First-principles data

* Sr3GeO5 (space group #130), N atom occupying an O lattice site (NO), site 16g at 0.16 0.58 0.4: DFT-HSE06 transition level above valence band (+1/0) 0.47 eV, transition level below conduction band (+1/0) 4.15 eV, transition level above valence band (0/-1) 1.42 eV, transition level below conduction band (0/-1) 3.21 eV
* CaCu5-type SrPt5: PET-OMat-S (machine-learned potential) volume 19.1 Å³ per atom [experimental value: volume = 18.35 Å³/atom (diffraction)]
* Hf3Co2Cu3 (space group #189): DFT-r2SCAN volume 15.3 Å³ per atom
* ScTaGe (space group #129): DFT-r2SCAN (remark: metallic, and in good metals electrons carry most of the heat) bulk over shear modulus 2.42, longitudinal sound speed 4.76 km/s, transverse sound speed 2.46 km/s, mean sound speed 2.75 km/s, Debye temperature 307 K, minimum lattice thermal conductivity 0.76 W/(m K)
* K3YNp2Te6 (space group #12): r2SCAN+rVV10 mean Bader basin volume (K) 22.3 Å³, mean Bader basin volume (Y) 16.8 Å³, mean Bader basin volume (Np) 24.0 Å³, mean Bader basin volume (Te) 50.5 Å³
* copper metasilicate (CuSiO3) (space group #51), +0.5% biaxial strain in the (001) plane: rVV10 (remark: not the ground state) lowest optical phonon at the zone centre (negative if imaginary) 47.45 cm⁻¹
* vertical MgI2/SnS heterostructure of monolayers: HSE06 with r2SCAN's spin-orbit shift calculated lower sheet's gap 2.13 eV, calculated upper sheet's gap 4.25 eV
* neodymium formate (Nd(HCO2)3) (space group #160): DFT-r2SCAN electrons per atom (filled shells, O 2p) 4.7, band centre from the valence band top (filled shells, O 2p) -3.00 eV
* Ta2NbRuPt2 (space group Pmma): DFT-r2SCAN mean Bader charge (Ta) 1.26 e, mean Bader charge (Nb) 1.09 e, mean Bader charge (Ru) -1.00 e, mean Bader charge (Pt) -1.30 e
* Ca2Y2AgAuTe6 (space group #38): DFT-PBEsol lowest optical phonon at the zone centre (negative if imaginary) 18.55 cm⁻¹
* Ta3W4 (space group I4/mmm), (001) surface, 11.3 Å film: r2SCAN+SOC (remark: doubtful: it includes the strain energy of another functional's geometry) surface energy 3.43 J/m²
* BaZn(SeO3)2 (space group P21/c): DFT-r2SCAN elastic constant (C44) 16.8 GPa, elastic constant (C55) 23.1 GPa, elastic constant (C66) 16.3 GPa, elastic constant (C15) -2.9 GPa, elastic constant (C25) -5.2 GPa, elastic constant (C35) -1.2 GPa
* galena (PbS) (space group Fm-3m), Mg substituting for Pb, 1 in 16: DFT-PBEsol substitution energy -1.31 eV
* Si3C (space group #156), at 15 GPa: WC density of states within about 0.2 eV of the Fermi level 0.336 states/eV per atom, mean Fermi velocity 6.740 10⁵ m/s
* a-TaGaOx (Ta:Ga = 63:37): r2SCAN+rVV10 (remark: a learned potential made the glass; this method failed its lab check; its conductivities tend to be low) Allen-Feldman thermal conductivity at 300 K 0.635 W/(m K), thermal diffusivity at 300 K 0.285 mm²/s
* amorphous Al54Hf41Ta5 oxide: r2SCAN+rVV10 (remark: a learned potential made the glass) harmonic heat capacity (500 K) 0.474 J/(g K), harmonic heat capacity (600 K) 0.495 J/(g K)
* CrZnAl2 (space group I4/mmm): DFT-r2SCAN volume 14.6 Å³ per atom
* SrNi2C2 (space group #5): DFT-r2SCAN formation energy -0.11 eV per atom
* Pt2AgGa (space group #123): PET-OMat-S (machine-learned potential) volume 15.8 Å³ per atom
* BaRh (space group #166): r2SCAN+rVV10 nearest neighbours (Rh–Rh) 2.53 Å, nearest neighbours (Ba–Rh) 3.27 Å
* C14H15ClN2O2S (space group #2): r2SCAN+rVV10 energy above hull 210 meV/atom, cohesive energy 4.83 eV/atom, density 1.46 g/cm³
* RbPrSe2 (space group R-3m): r2SCAN+rVV10 and r2SCAN electron Frohlich coupling 2.10, electron polaron binding 51 meV, electron polaron mass 0.82 m_e, hole Frohlich coupling 2.35, hole polaron binding 56 meV, hole polaron mass 1.1 m_e
* Rb4SrPu3O12 (space group #229): DFT-r2SCAN bulk over shear modulus 1.82, longitudinal sound speed 4.95 km/s, transverse sound speed 2.79 km/s, mean sound speed 3.10 km/s, Debye temperature 364 K, minimum lattice thermal conductivity 0.91 W/(m K)
* La2GeSi2 (space group #12): DFT-r2SCAN width of hyperbolic range 0.00 eV, mean interband ε2 from 800 to 2500 nm 43